DFT results

Crystal; Symmetry; experiment; Method; Result
V2MoRh9; R3m; -; r2SCAN meta-GGA; "unscreened Drude plasma frequency ħω_p 4.49 eV; minimum Drude plasma frequency over polarization directions 4.12 eV; lowest plasmon energy 10.05 eV; −ε1/ε2 at 633 nm 0.09; solar absorptance of an opaque sample 29 %; daylight transmission at 10 nm thickness 5 %"
VNi9Ga2; P4/mmm; -; r2SCAN meta-GGA; "unscreened Drude plasma frequency ħω_p 2.45 eV; minimum Drude plasma frequency over polarization directions 2.21 eV; lowest plasmon energy 13.29 eV; −ε1/ε2 at 633 nm 0.42; solar absorptance of an opaque sample 32 %; daylight transmission at 10 nm thickness 14 %"
HfCu2Zn3; P6/mmm; -; r2SCAN meta-GGA; "unscreened Drude plasma frequency ħω_p 4.86 eV; minimum Drude plasma frequency over polarization directions 4.31 eV; lowest plasmon energy 12.93 eV; −ε1/ε2 at 633 nm 0.42; solar absorptance of an opaque sample 38 %; daylight transmission at 10 nm thickness 30 %"
Pd4Cu3Te; Fmmm; -; r2SCAN meta-GGA; "unscreened Drude plasma frequency ħω_p 4.75 eV; minimum Drude plasma frequency over polarization directions 3.77 eV; −ε1/ε2 at 633 nm 0.35; solar absorptance of an opaque sample 39 %; daylight transmission at 10 nm thickness 25 %; spectral width of the indefinite-permittivity range 0.00 eV"
TaSeS; P3m1; -; r²SCAN+rVV10; "unscreened Drude plasma frequency ħω_p 4.52 eV; minimum Drude plasma frequency over polarization directions 1.93 eV; lowest plasmon energy 21.31 eV; onset of interband transitions 0.51 eV; −ε1/ε2 at 633 nm 0.32; solar absorptance of an opaque sample 54 %"
Sc2Ag4Zn3; Fmmm; -; r2SCAN meta-GGA; "unscreened Drude plasma frequency ħω_p 4.70 eV; minimum Drude plasma frequency over polarization directions 4.45 eV; lowest plasmon energy 11.01 eV; −ε1/ε2 at 633 nm 0.38; solar absorptance of an opaque sample 37 %; daylight transmission at 10 nm thickness 34 %"
CuNi2O4; Fd-3m; -; r²SCAN+U; "unscreened Drude plasma frequency ħω_p 2.30 eV; −ε1/ε2 at 633 nm 0.45; solar absorptance of an opaque sample 52 %; daylight transmission at 10 nm thickness 69 %; interband ε2 averaged over 800–2500 nm 16"
YPd3Al2; P6/mmm; -; r2SCAN meta-GGA; "unscreened Drude plasma frequency ħω_p 5.62 eV; minimum Drude plasma frequency over polarization directions 3.99 eV; lowest plasmon energy 3.19 eV; width of the transparent window on the high-energy side of the plasmon 0.00 eV; −ε1/ε2 at 633 nm 0.57; solar absorptance of an opaque sample 37 %"
Ba2Ir2In; Immm; -; r2SCAN meta-GGA; "unscreened Drude plasma frequency ħω_p 3.26 eV; minimum Drude plasma frequency over polarization directions 1.84 eV; lowest plasmon energy 10.62 eV; solar absorptance of an opaque sample 50 %; daylight transmission at 10 nm thickness 30 %; spectral width of the indefinite-permittivity range 0.00 eV"
Ba3Pt2Sn3; Cmcm; -; r2SCAN meta-GGA; "unscreened Drude plasma frequency ħω_p 2.77 eV; minimum Drude plasma frequency over polarization directions 1.73 eV; lowest plasmon energy 10.96 eV; solar absorptance of an opaque sample 51 %; daylight transmission at 10 nm thickness 37 %; spectral width of the indefinite-permittivity range 0.00 eV"
1T-tantalum disulphide; -; TaS2 (P63/mmc): plasma energy = 2.98 eV (single crystal, in the basal plane, in-plane reflectivity); r²SCAN+rVV10; "unscreened Drude plasma frequency ħω_p 4.74 eV; minimum Drude plasma frequency over polarization directions 1.83 eV; lowest plasmon energy 21.71 eV; onset of interband transitions 0.68 eV; −ε1/ε2 at 633 nm 0.12; solar absorptance of an opaque sample 55 %"
Sc2Ru12Si7; P-6; -; r2SCAN meta-GGA; "unscreened Drude plasma frequency ħω_p 2.00 eV; minimum Drude plasma frequency over polarization directions 1.22 eV; lowest plasmon energy 21.73 eV; solar absorptance of an opaque sample 39 %; daylight transmission at 10 nm thickness 19 %; spectral width of the indefinite-permittivity range 0.00 eV"
MgNi5Al4; P4/mmm; -; r2SCAN meta-GGA; "unscreened Drude plasma frequency ħω_p 6.34 eV; minimum Drude plasma frequency over polarization directions 5.76 eV; lowest plasmon energy 17.60 eV; −ε1/ε2 at 633 nm 0.15; solar absorptance of an opaque sample 37 %; daylight transmission at 10 nm thickness 41 %"
SrPd5Te2; Immm; -; r2SCAN meta-GGA; "unscreened Drude plasma frequency ħω_p 3.31 eV; minimum Drude plasma frequency over polarization directions 2.88 eV; lowest plasmon energy 12.80 eV; −ε1/ε2 at 633 nm 0.03; solar absorptance of an opaque sample 48 %; daylight transmission at 10 nm thickness 40 %"
Sc6Rh5Ge; Immm; -; r2SCAN meta-GGA; "unscreened Drude plasma frequency ħω_p 3.74 eV; minimum Drude plasma frequency over polarization directions 3.59 eV; lowest plasmon energy 12.88 eV; −ε1/ε2 at 633 nm 0.52; solar absorptance of an opaque sample 40 %; daylight transmission at 10 nm thickness 49 %"
BaPtP; P-6m2; -; r2SCAN meta-GGA; "unscreened Drude plasma frequency ħω_p 4.62 eV; minimum Drude plasma frequency over polarization directions 1.11 eV; lowest plasmon energy 12.18 eV; onset of interband transitions 0.81 eV; −ε1/ε2 at 633 nm 0.74; solar absorptance of an opaque sample 48 %"
Ti4RuZn3; P4/mmm; -; r2SCAN meta-GGA; "unscreened Drude plasma frequency ħω_p 1.95 eV; lowest plasmon energy 14.84 eV; solar absorptance of an opaque sample 45 %; daylight transmission at 10 nm thickness 21 %; spectral width of the indefinite-permittivity range 0.00 eV; interband ε2 averaged over 800–2500 nm 34"
Sc2CuAu; Fm-3m; -; r2SCAN meta-GGA; "unscreened Drude plasma frequency ħω_p 4.79 eV; lowest plasmon energy 12.50 eV; −ε1/ε2 at 633 nm 0.59; solar absorptance of an opaque sample 41 %; daylight transmission at 10 nm thickness 61 %; interband ε2 averaged over 800–2500 nm 20"
MgRhPdSn; F-43m; -; r2SCAN meta-GGA; "unscreened Drude plasma frequency ħω_p 6.34 eV; lowest plasmon energy 16.64 eV; −ε1/ε2 at 633 nm 0.22; solar absorptance of an opaque sample 39 %; daylight transmission at 10 nm thickness 46 %; interband ε2 averaged over 800–2500 nm 10"
AuSn4Sb2; C2/m; -; r²SCAN+rVV10; "unscreened Drude plasma frequency ħω_p 5.01 eV; minimum Drude plasma frequency over polarization directions 3.34 eV; lowest plasmon energy 13.98 eV; −ε1/ε2 at 633 nm 0.28; solar absorptance of an opaque sample 34 %; daylight transmission at 10 nm thickness 19 %"
Mn2TaSi; Fm-3m; -; r2SCAN meta-GGA; "unscreened Drude plasma frequency ħω_p 3.16 eV; lowest plasmon energy 0.80 eV; width of the transparent window on the high-energy side of the plasmon 0.00 eV; solar absorptance of an opaque sample 50 %; daylight transmission at 10 nm thickness 14 %; interband ε2 averaged over 800–2500 nm 6.6"
EuNiIn2; Cmcm; -; r2SCAN meta-GGA; "unscreened Drude plasma frequency ħω_p 3.75 eV; minimum Drude plasma frequency over polarization directions 3.39 eV; lowest plasmon energy 11.90 eV; solar absorptance of an opaque sample 43 %; daylight transmission at 10 nm thickness 26 %; spectral width of the indefinite-permittivity range 0.00 eV"
YAgIn2; P4/mmm; -; r2SCAN meta-GGA; "unscreened Drude plasma frequency ħω_p 5.79 eV; minimum Drude plasma frequency over polarization directions 5.20 eV; lowest plasmon energy 11.94 eV; −ε1/ε2 at 633 nm 0.22; solar absorptance of an opaque sample 36 %; daylight transmission at 10 nm thickness 21 %"
Hf3NiCu2Zn3; P-62m; -; r2SCAN meta-GGA; "unscreened Drude plasma frequency ħω_p 3.58 eV; minimum Drude plasma frequency over polarization directions 2.39 eV; lowest plasmon energy 15.21 eV; solar absorptance of an opaque sample 43 %; daylight transmission at 10 nm thickness 17 %; spectral width of the indefinite-permittivity range 0.00 eV"